Simulation summary

delta-Pd2Al3 was studied in HSE06, where its density of electronic states g(E) within roughly 0.4 eV on either side of the Fermi level equals 0.197 states/eV per atom.
Within HSE06, monoclinic Zr2Pt2S2Te5Se in Cm, monoclinic is found to have a density of electronic states g(E) within roughly 0.4 eV on either side of the Fermi level of 0.185 states/eV per atom.
Within r2SCAN, monoclinic GeSi3C3Sn in Pm, monoclinic is found to have a density of electronic states g(E) within roughly 0.4 eV on either side of the Fermi level of 0.070 states/eV per atom.
trigonal CrTe3Se8 in P-3m1, trigonal was studied in LDA, where its density of electronic states g(E) within roughly 0.4 eV on either side of the Fermi level equals 0.361 states/eV per atom, its spin polarisation in the vicinity of the Fermi level equals 52.68 % and its maximum spin magnetic moment on a single atom equals 2.345 Bohr magnetons.
Within PBEsol, monoclinic Y5S6 in C2/m, monoclinic is found to have a density of electronic states g(E) within roughly 0.4 eV on either side of the Fermi level of 0.345 states/eV per atom.
monoclinic Al2In4N4SbP in Cm, monoclinic was studied in PBEsol, where its density of electronic states g(E) within roughly 0.4 eV on either side of the Fermi level equals 0.068 states/eV per atom, its G_VRH equals 44.53 GPa, its Young's modulus E in the Hill approximation equals 117.1 GPa, its max. Γ phonon freq. (computed cell) equals 678.0 1/cm, its mixing enthalpy with respect to Imm2 AlIn2N2P and Imm2 AlIn2N2Sb equals 18.50 meV/atom and its Hill-averaged Poisson ratio equals 0.315.
rhombohedral Mo7Rh6 in R-3m, rhombohedral was studied in PBEsol, where its density of electronic states g(E) within roughly 0.4 eV on either side of the Fermi level equals 0.886 states/eV per atom.
tetragonal ScCo2Ga2 in I4/mmm, tetragonal was studied in TASK, where its density of electronic states g(E) within roughly 0.4 eV on either side of the Fermi level equals 0.658 states/eV per atom.
Within PBEsol, orthorhombic Sn6TeSe in Pmm2, orthorhombic (biaxially strained by +0.8% in the (010) plane) (remark: doubtful) is found to have a density of electronic states g(E) within roughly 0.4 eV on either side of the Fermi level of 0.414 states/eV per atom and a strain energy per atom of 1.122 meV/atom.
trigonal Ni7PtSn8 in P-3m1, trigonal was studied in SG4, where its density of electronic states g(E) within roughly 0.4 eV on either side of the Fermi level equals 0.458 states/eV per atom.
Within r2SCAN+rVV10, tetragonal ScFe4Al8 in I4/mmm, tetragonal is found to have a density of electronic states g(E) within roughly 0.4 eV on either side of the Fermi level of 0.469 states/eV per atom, a spin polarisation in the vicinity of the Fermi level of -35.05 % and a maximum spin magnetic moment on a single atom of 1.956 Bohr magnetons. In the lab, it shows an ordered moment of 1.19 μB (single crystal, for Fe, 8 K, single-crystal neutron diffraction).
Within PBEsol, orthorhombic InAu2Bi in Pmmn, orthorhombic is found to have a density of electronic states g(E) within roughly 0.4 eV on either side of the Fermi level of 0.381 states/eV per atom.
Vanadium on the Ir site in B2 IrAl in Pm-3m, cubic (site fraction 1/16) was studied in PBEsol, where its density of electronic states g(E) within roughly 0.4 eV on either side of the Fermi level equals 0.265 states/eV per atom, its spin polarisation in the vicinity of the Fermi level equals -18.30 %, its total spin moment m_s of the cell equals 2.964 Bohr magnetons and its maximum spin magnetic moment on a single atom equals 2.115 Bohr magnetons.
Within rev-vdW-DF2, monoclinic Zr2Ti2Si3GeTe4 in C2, monoclinic is found to have a density of electronic states g(E) within roughly 0.4 eV on either side of the Fermi level of 0.268 states/eV per atom.
Within LDA, tetragonal TaF4 in I4/mmm, tetragonal is found to have a density of electronic states g(E) within roughly 0.4 eV on either side of the Fermi level of 0.515 states/eV per atom and a max. Γ phonon freq. (computed cell) of 656.7 1/cm.
Within OFR2, cubic NiSe2 in Pa-3, cubic is found to have a density of electronic states g(E) within roughly 0.4 eV on either side of the Fermi level of 0.663 states/eV per atom.
PtAu in P4/nmm (2 + 2 superlattice) was studied in r2SCAN, where its density of electronic states g(E) within roughly 0.4 eV on either side of the Fermi level equals 0.864 states/eV per atom, its ħω_p (directional average) equals 5.906 eV, its intraband plasma frequency ω_p (E ∥ ab) equals 6.387 eV, its intraband plasma energy for polarisation parallel to the c axis equals 4.801 eV, its mean ρ_0 × λ over crystal directions equals 8.864 10⁻¹⁶ Ω m² and its product of resistivity and electron mean free path in the ab plane equals 7.458 10⁻¹⁶ Ω m².
cubic Au in Im-3m, cubic was studied in LDA, where its density of electronic states g(E) within roughly 0.4 eV on either side of the Fermi level equals 0.267 states/eV per atom.
Within LDA, Hf2TiPt9 in P-3m1 (-0.75% biaxial strain in the (0001) plane) is found to have a density of electronic states g(E) within roughly 0.4 eV on either side of the Fermi level of 0.483 states/eV per atom.
Within PBEsol+SOC, tetragonal YbFe4Ge2 in P42/mnm, tetragonal (remark: 4f moments left out) is found to have a density of electronic states g(E) within roughly 0.4 eV on either side of the Fermi level of 0.963 states/eV per atom, a maximum spin magnetic moment on a single atom of 1.175 Bohr magnetons and a maximum absolute site-resolved orbital moment m_orb of 0.044 Bohr magnetons.
Within r2SCAN, a neutral Ba vacancy (next to 8 Au and 4 Si) in Ba2Au3Si in Pmm2 (24-atom cell) is found to have a density of electronic states g(E) within roughly 0.4 eV on either side of the Fermi level of 0.506 states/eV per atom.
A neutral Si-on-Sn antisite (site 4 of 5) in Sn5Ge4Si in Cm (30-atom cell) was studied in LDA, where its density of electronic states g(E) within roughly 0.4 eV on either side of the Fermi level equals 0.086 states/eV per atom.
The neutral Ca vacancy in tetragonal SrCa2LaNi in P4/mmm, tetragonal (supercell of 30 atoms) was studied in r2SCAN, where its density of electronic states g(E) within roughly 0.4 eV on either side of the Fermi level equals 0.888 states/eV per atom.
Within r2SCAN-L, a neutral native Se interstitial in trigonal Pt5SSe9 in P3m1, trigonal (supercell of 45 atoms) (remark: doubtful) is found to have a density of electronic states g(E) within roughly 0.4 eV on either side of the Fermi level of 0.222 states/eV per atom.
Within PBEsol, Nb on the Ti site in hexagonal Ti2RhPtGa2 in P-6m2, hexagonal (dopant: Nb, 16.7%) is found to have a density of electronic states g(E) within roughly 0.4 eV on either side of the Fermi level of 0.562 states/eV per atom.
Within r2SCAN, orthorhombic VNiSi in Pnma, orthorhombic ([001]–[100] shear strain: +0.75%) is found to have a density of electronic states g(E) within roughly 0.4 eV on either side of the Fermi level of 0.724 states/eV per atom, a strain energy per atom of 0.213 meV/atom and a shear stress τ of 0.784 GPa.
orthorhombic AuPdSn in Pmn21, orthorhombic (in the unit cell of AuInSn) was studied in LDA, where its density of electronic states g(E) within roughly 0.4 eV on either side of the Fermi level equals 0.519 states/eV per atom.
monoclinic ZrW2MoSe5S3 in Pm, monoclinic was studied in r2SCAN+D3(BJ), where its density of electronic states g(E) within roughly 0.4 eV on either side of the Fermi level equals 0.266 states/eV per atom and its mixing enthalpy with respect to Pmm2 ZrW2MoS8 and Pmm2 ZrW2MoSe8 equals 12.58 meV/atom.
Within LDA, Pd on the Pt site in cubic V7Pt in Im-3m, cubic (site fraction 1/4) is found to have a density of electronic states g(E) within roughly 0.4 eV on either side of the Fermi level of 1.217 states/eV per atom.
Si on the Ge site (site 3 of 5) in tetragonal Ti4ZnGe7 in I-4m2, tetragonal (dopant: Si, 3.57%) was studied in LDA, where its density of electronic states g(E) within roughly 0.4 eV on either side of the Fermi level equals 0.402 states/eV per atom.
Within r2SCAN+SOC, a neutral H interstitial in MgHfRhGa in F-43m (32-atom cell) is found to have a density of electronic states g(E) within roughly 0.4 eV on either side of the Fermi level of 0.393 states/eV per atom.
The neutral Ni vacancy in tetragonal BaCa2LaNi in P4/mmm, tetragonal (supercell of 30 atoms) was studied in BLYP, where its density of electronic states g(E) within roughly 0.4 eV on either side of the Fermi level equals 1.055 states/eV per atom.